First-principles data

Formula	Space group	Case	Functional	Remark	Result	expt.
β-Sn	I41/amd	at 8 GPa	r2SCAN	-	electronic DOS in a window of about ±0.2 eV centered on the Fermi energy 0.390 states/eV per atom; average Fermi velocity 14.21 10⁵ m/s; Drude plasma energy ħω_p averaged over directions 9.601 eV; ħω_p,ab 9.762 eV; Drude plasma energy ħω_p along the c axis 9.270 eV; directionally averaged resistivity–mean free path product 8.262 10⁻¹⁶ Ω m²	-
Sn$_2$Mg$_5$Sc$_2$C	R$\bar{3}$m, no. 166	-	PBEsol	-	density 3.62 g cm⁻³; D(E$_F$) 0.50 per eV per atom	-
(11$\bar{2}$0)-oriented Ge$_4$Si$_3$C surface	R3m, no. 160	3.7 Å film	r2SCAN	-	E$_{vac}$ − E$_{CBM}$ 4.30 eV	-
LiHfI4	P-1	-	r2SCAN+rVV10	-	net spin moment 0.00 μ_B/atom	-
jacutingaite (Pt$_2$HgSe$_3$)	-	-	r2SCAN, from the optical spectrum	-	free-carrier plasma energy 1.73 eV	-
WTm$_2$O$_6$	P312, no. 149	-	PBE	-	density 8.54 g cm⁻³; decomposition energy (negative if stable) 98 meV atom⁻¹	-
jadeite (NaAlSi2O6)	C2/c	-	r2SCAN	-	static dielectric constant 7.1	static permittivity 10 (jadeite, 298 K)
antiperovskite AuK$_3$O	-	-0.5% biaxial strain in the (001) plane	r2SCAN	doubtful	orientationally averaged effective hole mass (harmonic average) 2.041 m_e	-
Na11Pt2Au7	C2/m	-	r2SCAN	-	net spin moment 0.00 μ_B/atom	-
GdSeI	Pmmn, no. 59	-	r2SCAN+rVV10	-	E$_{exf}$ 12.1 meV/Å²	-
Li$_3$OCl	Pm$\bar{3}$m, no. 221	-	optB86b-vdW	-	density 2.08 g cm⁻³; decomposition energy (negative if stable) 17 meV atom⁻¹	-
Th$_2$SrI$_6$	P$\bar{3}$m1, no. 164	-	r2SCAN+rVV10	-	heat of formation -1.40 eV atom⁻¹	-
SnIn$_3$PS$_3$	P3m1, no. 156	-	r2SCAN with independent particles and HSE06's gap	-	spread of the absorption onset energy E$_{onset}$ between polarisations 0.71 eV	-
ZnCdS$_2$	P$\bar{4}$m2, no. 115	-	r2SCAN+rVV10	-	density 4.56 g cm⁻³; decomposition energy (negative if stable) 18 meV atom⁻¹; E$_{coh}$ per atom 3.14 eV atom⁻¹	-
HfSiC2	R3m	-2% uniaxial strain along [0001]	PBEsol	-	V/N 12.9 Å^3/atom	-
AlTi$_4$SiC$_2$	P$\bar{6}$m2, no. 187	-	r2SCAN	-	net spin moment 0.00 μ_B/atom	-
MnSbTe$_2$Br	P3m1, no. 156	-	r2SCAN+rVV10	-	electron effective mass 0.35 m_e	-
La2NiTcO6	P63/mmc	-	r2SCAN+rVV10	-	net spin moment 0.00 μ_B/atom	-
ZnPt$_5$Mg$_4$Ge$_5$	I$\bar{4}$m2, no. 119	-	r2SCAN	-	V/N 18.1 Å^3/atom	-
Heusler LiPd2Ge	Fm-3m	-2% uniaxial strain along [001]	PBE+SOC	-	electronic DOS in a window of about ±0.2 eV centered on the Fermi energy 0.439 states/eV per atom; average Fermi velocity 7.155 10⁵ m/s	-
Cu$_2$Sr$_2$NaI$_2$	P$\bar{6}$m2, no. 187	-	r2SCAN	-	density 4.48 g cm⁻³; decomposition energy (negative if stable) 24 meV atom⁻¹; E$_{coh}$ per atom 3.02 eV atom⁻¹; D(E$_F$) 0.31 per eV per atom	-
c-BAs	-	-	PBE	-	V/N 14.0 Å^3/atom	volume 13.63 Å³/atom (diffraction)
IrTlTe$_2$	P$\bar{3}$m1, no. 164	-	r2SCAN+rVV10	-	heat of formation -0.28 eV atom⁻¹	-
AuPtPd	Pmma, no. 51	-	r2SCAN	-	largest site-resolved magnetic moment 0.29 Bohr magnetons; volume magnetization μ$_{0M}$ 0.10 T; magnitude of the spin polarisation P at the Fermi energy 20 %; FM stabilisation energy against the most favourable competing order 0.0 meV per magnetic atom	-